| Crystal | Space group | Case | experiment | Theory | Result |
|---|---|---|---|---|---|
| AgPO4 | C2/c | - | - | r2SCAN meta-GGA | 11 component of the elastic stiffness tensor in Voigt notation 90.3 GPa; 12 component of the elastic stiffness tensor in Voigt notation 19.5 GPa; 13 component of the elastic stiffness tensor in Voigt notation 27.6 GPa; 22 component of the elastic stiffness tensor in Voigt notation 32.5 GPa; 23 component of the elastic stiffness tensor in Voigt notation 21.5 GPa; 33 component of the elastic stiffness tensor in Voigt notation 68.7 GPa |
| NbPt3 | P21/m | at 10 GPa | NbPt3 (P21/m) at ambient pressure: volume = 15.35 Å³/atom (diffraction) | PET-OMAD-S (machine-learned potential) | volume 14.8 Å³/atom |